First-principles data

tetragonal scheelite BiVO4; r²SCAN; maximum zone-center phonon frequency without the nonanalytic correction: 825 cm-1; Raman shift of the strongest line from 700 to 1400 cm⁻¹: 825 cm-1; differential Raman cross-section per unit volume of the most intense peak between 700 and 1400 cm⁻¹: 2615.8 10⁻⁹ per cm and steradian; differential Raman cross-section per unit volume summed over all non-LO lines between 700 and 1400 cm⁻¹: 3038.1 10⁻⁹ per cm and steradian; area of the most intense Raman band in the 700–1400 cm⁻¹ range as a percentage of the full-spectrum area: 43 % [experimental value: BiVO4 (monoclinic fergusonite-type (scheelite-derived), C2/c): highest zone-centre phonon = 830 cm⁻¹ (single crystal, 300 K, Raman spectroscopy)]